DFT results

We ran HSE06 on interstitial Ti in amorphous Al2O3 (mean over sites) (remark: this method failed its lab check; a learned potential made the glass) and found that its trap level E_t − E_v (+3/+2) is 3.01 eV, its trap depth E_c − E_t (+3/+2) is 2.46 eV, its trap level E_t − E_v (+2/+1) is 4.14 eV, its trap depth E_c − E_t (+2/+1) is 1.33 eV, its trap level E_t − E_v (+1/0) is 4.60 eV and its trap depth E_c − E_t (+1/0) is 0.87 eV.
We ran r2SCAN on ordered Sr₀.₅Ca₀.₅MoO₄ in I-4m2, #119 (remark: signs depend on the cell's orientation) and found that its SHG tensor component d31 is -0.24 pm/V.
When Cr1 Dy1 Ge1 O5 in C2/c, #15 is calculated with r2SCAN (remark: 4f moments left out), the magnetic moment is 0.00 Bohr magnetons per atom.
When At3 Ba6 Bi2 Sb1 in C2/m, #12 is calculated with r2SCAN+rVV10, the distance to the convex hull is 0.0 meV per atom, the ρ_calc is 5.84 g/cm³ and the heat of formation with spin-orbit effects included is -1.459 eV/atom.
When Se3 Ta1 in P2₁/m, #11 (T/K = 600) is calculated with r2SCAN+rVV10, the size of cubic forces relative to harmonic forces in per cent for classical thermal motion is 20, the percentage share of four-phonon interactions in the scattering of heat-conducting phonons is 7 and the percentage contribution of tunneling to thermal conductivity is 9.
When MnNb2O6 in Pbcn is calculated with PBE+U, the average volume per atom is 12.2 A^3/atom. When it is measured, the volume is 11.73 Å³/atom (diffraction).
When the (311) surface of cadmium ferrite (CdFe₂O₄) (outermost layer half a layer of O, subsurface Fe, from the bulk band edges) is calculated with r2SCAN+U, the surface electron affinity (EA) is 4.19 eV.
When Ba1 La1 Mg1 O6 Ru1(100) in I-4, #82 (outermost layer half a layer of O, subsurface half a layer of O and BaLaMgRuO₂, from the bulk band edges) is calculated with HSE06, the surface IP is 6.56 eV.